DFT results

1. rhombohedral TlIn2AcBr6 in R3: r2SCAN+rVV10 energy above hull 104 meV/atom, cohesive energy 3.39 eV/atom, density 5.26 g/cm³, formation energy with spin-orbit coupling -1.325 eV/atom
2. tetragonal Ba2S3 in I4_1md: r2SCAN density 4.22 g/cm³, energy above competing phases 49 meV/atom, cohesive energy 4.51 eV/atom [measured: density = 4.13 g/cm³ (single crystal, X-ray density, X-ray diffraction)]
3. Pt(100) on top of BeO2H2(001): r2SCAN+rVV10 with HSE06 band edges (remark: this method failed a lab check: a barrier's change between two metals on one substrate) electron barrier 3.30 eV, hole barrier 4.31 eV
4. Cr4GaGeC2 in P-6m2: r2SCAN largest atomic moment 1.95 μB, magnetisation 0.04 T, size of the spin polarisation at Fermi level 44 %, lead of parallel spins over the best other order -65 meV per magnetic atom
5. Ca3Zn3Al in Cmcm: r2SCAN resistivity at 300 K 33 μΩ cm
6. layered lithium niobite(10-10), top layer Nb (out of NbO2), then 2 O (out of NbO2) and 2 Li: r2SCAN surface energy 1.9 J/m²
7. rhombohedral SrNi4O8 in R-3m: Slack's formula on r2SCAN+U's elastic constants lattice thermal conductivity at 300 K by Slack's formula 5.5 W/(m K)
8. cubic PdZr6Cl15 in Im-3m: r2SCAN+rVV10 colour CIELAB (L*) 47, colour CIELAB (a*) 2, colour CIELAB (b*) -12, colour CIELAB (C*) 12
9. Ga7P2As3Sb2 in Cm, at 2 GPa: r2SCAN+rVV10 median energy of the optical transitions 4.208 eV
10. monoclinic NaTiCl2F2 in C2/c: HSE06 computed least direct gap 3.51 eV
11. orthorhombic Ba6PtTi2O11 in Immm: HSE06 computed band gap 2.9 eV
12. orthorhombic Sc2CoSn2 in Ibam: r2SCAN computed band gap with spin-orbit coupling 0.00 eV
13. rhombohedral Sr3Ta4O12F2 in R-3m: HSE06 computed band gap 5.0 eV
14. Cmcm ZrSi2(010) on Fd-3m Gd2Ti2O7(100): r2SCAN+rVV10 shortest distance across 2.23 Å, interface dipole -0.0936 eV
15. monoclinic Pt8Ge2B in C2/m: r2SCAN volume 15 Å³ per atom
16. trigonal Ir7RhNi2 in P3m1, -3% strain applied along the [0001] axis: r2SCAN mean transverse strain 0.952 %
17. hexagonal Ca3PtGa3Ge2 in P-62m: r2SCAN volume 20 Å³ per atom
18. monoclinic La4Sb2AsP in P2/m: r2SCAN+rVV10 resistivity times mean free path along worst axis 252 ×10⁻¹⁶ Ω m²
19. cubic distrontium germanide (Sr2Ge) in Fm-3m: r2SCAN density 3.68 g/cm³, energy above competing phases 7 meV/atom, cohesive energy 3.13 eV/atom
20. monoclinic ordered RhSn0.5Si0.5 in P2_1/c: r2SCAN permittivity at 633 nm (ε1) 7.6, permittivity at 633 nm (ε2) 18
21. SrSnO3 in Cmcm, Sn on Sr's site: DD-RSH-CAM transition level above valence band (+2/0) 3.24 eV, transition level below conduction band (+2/0) 2.22 eV
22. Zr6RuSn2 in P-62m: r2SCAN volume 22 Å³ per atom
23. Zr3Ir2CuZnGa2 in Amm2: r2SCAN bulk modulus 155 GPa
24. 1L antimonene/VTe2: r2SCAN+rVV10 with HSE06 band edges (remark: this method failed a lab check: a barrier's change between two contacts, against spectra) electron barrier 1.24 eV, hole barrier 0.231 eV
25. Zr4Ti2NbBi in Amm2: MACE-MPA-0 (machine-learned potential) formation energy 0.0 eV per atom
26. MgSb2Se4 in C2/m: r2SCAN+rVV10 hole mass (at 9° from [10−1]) 0.39 m_e, hole mass (along b) 0.59 m_e, hole mass (at 29° from the normal to the ab plane) 0.93 m_e
27. hexagonal rhenium diboride in P6_3/mmc: r2SCAN isotropic shear modulus 292 GPa, isotropic Young's modulus 688 GPa, isotropic Poisson's ratio 0.178, elastic constant C11 675 GPa, elastic constant C13 127 GPa, elastic constant C33 1079 GPa [measured: shear modulus = 273 GPa (hexagonal ReB2 type, 295 K, resonant ultrasound spectroscopy), Young's modulus = 712 GPa (polycrystal, nanoindentation), Poisson's ratio = 0.163 (polycrystal, 300 K, resonant ultrasound spectroscopy), C11 = 674 GPa (hexagonal ReB2 type, 295 K, resonant ultrasound spectroscopy), C13 = 185 GPa (295 K, resonant ultrasound spectroscopy), C33 = 1023 GPa (hexagonal ReB2 type, 295 K, resonant ultrasound spectroscopy)]
28. orthorhombic iron diselenide (FeSe2) in Pbca: r2SCAN+rVV10 volume 16 Å³ per atom [measured: FeSe2 (Pnnm): volume = 16.51 Å³/atom (148 K, diffraction)]
29. WP2 in C2/m: r2SCAN unscreened plasma energy of free electrons 2.90 eV, least unscreened plasma energy over polarisations 2.12 eV, sunlight absorbed by an opaque piece 55 %, daylight through a 10 nm film 26 %, width of hyperbolic range 0.00 eV, mean interband ε2 from 800 to 2500 nm 17
30. cubic Cs4NaCd3F12 in Im-3m: r2SCAN volume 18 Å³ per atom
31. rhombohedral Pd3Au3Ag3InSn5 in R3: PBEsol formation energy -0.2 eV per atom
32. GeVSe4 in P2/m: r2SCAN+rVV10 states at the Fermi level per eV per atom of its element (Ge 4s) 0.074, states at the Fermi level per eV per atom of its element (Ge 4p) 0.062, states at the Fermi level per eV per atom of its element (V 3d) 1.42, states at the Fermi level per eV per atom of its element (Se 4p) 0.38